Calculated properties

2H-LiNbS2, uniaxial strain ∥ [0001]: -1.5% / PBEsol / E_strain: 1.560 meV atom⁻¹ / stress along the uniaxial loading direction (positive for tension): -1.926 GPa
B1 silicon carbide / AM05 / DOS within ~0.2 eV of E_F: 0.153 states/eV per atom / avg. Fermi velocity v_F: 4.923 10⁵ m/s
rock-salt lead selenide (Fm-3m, #225) / PET-OMAD-S (machine-learned potential) / Hill shear modulus: 21.63 GPa / VRH-averaged elastic modulus E: 56.37 GPa / elastic stiffness constant C11: 123.6 GPa / elastic stiffness constant C12: 9.79 GPa / elastic stiffness constant C44: 9.78 GPa / maximum zone-centre vibrational frequency of the computational cell: 74.31 cm⁻¹ [experiment: shear modulus = 26.2 GPa (isotropic average of measured elastic constants), Young's modulus = 64.3 GPa (polycrystal, resonant ultrasound spectroscopy), C11 = 123.7 GPa (300 K), C12 = 19.8 GPa (rock salt, 195.8 K), C44 = 15.9 GPa (rock salt, 298 K)]
Fr2GeF6 (Fm-3m) / r²SCAN+rVV10 / net magnetization: 0.00 μB/atom
δ-AuSn (P6_3/mmc, #194), +2% (11-20) biaxial strain / PBEsol / strain along the (11-20) plane normal: -2.856 %
GaAl2N3 (I4/mmm, #139) / revTPSS / theoretical E_g^dir: 3.535 eV [experiment: GaAl2N3 (alloy, P63mc): band gap = 4.87 eV (film, optical transmittance and reflectance)]
ordered CdSe0.5Te0.5 (P-4m2, #115) / HSE06 / theoretical energy band gap: 1.10 eV
TaVMoP3 (P3m1, #156) / PBEsol / lowest zone-center optical phonon frequency (negative if imaginary): 148.3 cm⁻¹ / phonon-induced electrical resistivity parallel to the basal plane at 300 K: 20.95 μΩ·cm / phonon contribution to the c-axis resistivity at 300 K: 27.08 μΩ·cm / electron-phonon coupling strength λ: 0.255 / electron mean free path at 300 K: 8.659 nm
NaCdAs (Pca21) / r²SCAN / volume: 25.7 Å^3/atom [experiment: NaCdAs (Pnma): volume = 22.71 Å³/atom (diffraction)]
CsCoO2 (P-1, #2) / r²SCAN+U / crystal density: 4.89 g/cc
BaSiO3 (barium metasilicate) (Pna2_1, #33) / HSE06 / theoretical energy band gap: 6.35 eV
Ga2AlP2Sb (P3m1, #156) / PBE / lowest zone-center optical phonon frequency (negative if imaginary): 54.33 cm⁻¹